First-principles data

compound	symmetry	case	method	remark	result	expt.
V2CuAu	P4mm	-	r2SCAN	-	calculated energy gap including spin-orbit interaction 0.00 eV	-
LaMg2InSn	I4mm	-	r2SCAN	-	calculated energy gap including spin-orbit interaction 0.00 eV	-
iron platinum (FePt)	Pmma	-	r2SCAN	-	calculated energy gap including spin-orbit interaction 0.00 eV	FePt (P4/mmm): band gap 0 eV (metallic, no gap)
Cu6CoSnS8	F-43m	-	r2SCAN	-	calculated energy gap including spin-orbit interaction 0.00 eV	-
Ag4InSn	F-43m	-	r2SCAN	-	calculated energy gap including spin-orbit interaction 0.00 eV	-
YAu3Al3	P21/m	-	r2SCAN	-	calculated energy gap including spin-orbit interaction 0.00 eV	-
CdTe0.371Se0.629	F-43m	random alloy	HSE06	-	calculated energy gap including spin-orbit interaction 1.25 eV; calculated bowing constant of the band gap 0.50 eV; bowing parameter with spin-orbit coupling 0.55 eV	-
La4CeTh3N8	R-3m	-	r2SCAN	-	calculated energy gap including spin-orbit interaction 0.00 eV	-
(GaxRh1−x)2O3 (x = 0.25)	R-3c	randomly mixed alloy	HSE06	-	calculated energy gap including spin-orbit interaction 2.92 eV	-
Ti2MnCoPt2Ga2	P-4m2	-	r2SCAN	-	calculated energy gap including spin-orbit interaction 0.00 eV	-
In2Ga2Sn	C2/m	-	r2SCAN	-	calculated energy gap including spin-orbit interaction 0.00 eV	-
Li4Tb3ErTe8	R-3m	-	r2SCAN+rVV10	4f levels left out	calculated energy gap including spin-orbit interaction 0.90 eV	-
Cs2TeI	Cmcm	-	HSE06	-	calculated energy gap including spin-orbit interaction 0.00 eV	-
LaPt3Ge	P4mm	-	r2SCAN	-	calculated energy gap including spin-orbit interaction 0.00 eV	-
Ti12PtIn3	P4/mmm	-	r2SCAN	-	calculated energy gap including spin-orbit interaction 0.00 eV	-
HfTe5	Cmcm	-	r2SCAN+rVV10	-	calculated energy gap including spin-orbit interaction 0.00 eV	band gap 0.02 eV (single crystal, Arrhenius fit of resistance)